DFT results

TaW3C2N2 (Cm) by DFT-LDA → calculated band gap 0.00 eV
ThTe₂Br₂ (C2/m, monoclinic) by r²SCAN+rVV10 → calculated band gap 0.40 eV
Rb₂AlPu₃O₁₂ (R3̄m, rhombohedral) by HSE06 hybrid DFT → calculated band gap 2.37 eV
La₃PdIn₁₁ (P4/mmm, tetragonal) by r2SCAN meta-GGA → calculated band gap 0.00 eV
Cu₃PSe₄ (I4̄2m, tetragonal) by HSEsol → calculated band gap 1.24 eV; vs experiment: Cu3PSe4 (Pmn21): band gap 1.35 eV (optical band gap)
cubic BAs (F4̄3m, cubic), +2% biaxial strain in the (110) plane by DD-r²SCANH → calculated band gap 1.71 eV; vs experiment: unstrained BAs (cubic (zinc blende), F-43m): band gap 1.82 eV (single crystal, 300 K, UV-visible absorption)
AgAu₂TeSe₃I (Cm, monoclinic), on the lattice of AgAu2TeSe3Br by TPSSh → calculated band gap 1.30 eV
ZrTeSe4 (C2/m) by sX-LDA → calculated band gap 0.78 eV
C26H18Br4CuN4O2 (P-1) by r²SCAN+rVV10 → calculated band gap 0.72 eV
PtMg₂ (Fm3̄m, cubic) by HSE06 hybrid DFT → calculated band gap 0.00 eV
ZrS (I41md) by HSE06 hybrid DFT → calculated band gap 0.34 eV; vs experiment: ZrS (NaCl type, Fm-3m): band gap 0 eV (a metal, no gap)
NiCu₆ (Fmmm, orthorhombic) by HSE06 hybrid DFT → calculated band gap 0.00 eV